DFT results

* CsLi2ScBr6 in R-3: DFT-HSE06 theoretical energy band gap 4.71 eV
* Hf2NbAs in P4/mmm: PBEsol+DMFT theoretical energy band gap 0.00 eV
* ruthenium arsenide (RuAs) in P6_3/mmc: DFT-HSE06 theoretical energy band gap 0.00 eV
* cadmium selenide (CdSe) in P4_2/mnm, (101) facet, 11.2 Å film: HISS theoretical energy band gap 2.52 eV; vs lab value: CdSe (P63mc): band gap 1.75 eV (n-type)
* Cu2PbS2Te in Imm2, at 1.5 GPa: DFT-HSE06 theoretical energy band gap 0.00 eV
* C18H10Cl2O2S2 in P-1, at 4.5 GPa: DFT (LDA) theoretical energy band gap 1.07 eV; vs lab value: C18H10Cl2O2S2 (P-1) at ambient pressure: optical gap 2.08 eV (295 K, optical spectroscopy)
* K2ReF7 in C2/c: DFT-HSE06 theoretical energy band gap 3.63 eV
* CsNaSe in P4/nmm: B1WC theoretical energy band gap 3.02 eV